First-principles data

compound & space group & case & functional & average volume per atom [Å³ per atom] & experimental value \\
\hline
monoclinic Cs$_{2}$Ac$_{2}$ZrSe$_{6}$ & C2/m & - & r2SCAN+rVV10 & 37.6 & - \\
trigonal PtTiMoS$_{6}$ & P3m1 & - & r2SCAN+rVV10 & 18.8 & - \\
cubic ScPd$_{7}$ & Fm$\bar{3}$m & - & DFT-r2SCAN & 15.3 & - \\
Li4O & I41/amd & - & DFT-r2SCAN & 11.6 & - \\
trigonal K$_{2}$Ca$_{2}$Ge$_{2}$O$_{7}$ & P$\bar{3}$1m & - & DFT-r2SCAN & 14.5 & - \\
monoclinic La$_{6}$As$_{2}$SbBi$_{3}$ & C2/m & external pressure of 3 GPa & DFT-r2SCAN & 32.6 & - \\
rhombohedral Ca$_{2}$BiSbO$_{6}$ & R$\bar{3}$ & - & DFT-r2SCAN & 14.1 & - \\
monoclinic Y$_{4}$CoSe$_{2}$S & P2/m & - & DFT-r2SCAN & 23.3 & - \\
tetragonal TlLiHgTe$_{2}$ & I$\bar{4}$m2 & - & AM05 & 29.2 & - \\
Sn13O10F6 & C2/c & - & DFT-r2SCAN & 21.1 & - \\
tetragonal Sc$_{2}$Ru$_{5}$InSi$_{2}$ & P4/mbm & - & DFT-r2SCAN & 15.5 & - \\
cubic PdSe$_{2}$ & Pa$\bar{3}$ & - & GAM & 22.5 & PdSe2 (Pbca): volume = 21.20 Å³/atom (diffraction) \\
monoclinic SbAs$_{3}$Te$_{6}$ & Cm & - & r2SCAN+D4 & 30.7 & - \\
YbIn2Se4 & Cccm & - & r2SCAN+rVV10 & 26.7 & - \\
RbNbH2Cl8 & P-1 & - & r2SCAN+rVV10 & 25.8 & - \\
orthorhombic Rb$_{4}$AuI$_{3}$ & Cmmm & external pressure of 2 GPa & PBEsol+D3 & 40.2 & - \\